DFT results

TiSe (#62) / GAM / volume per atom 17.8 Å³/atom [lab value: volume = 17.56 Å³/atom (diffraction)]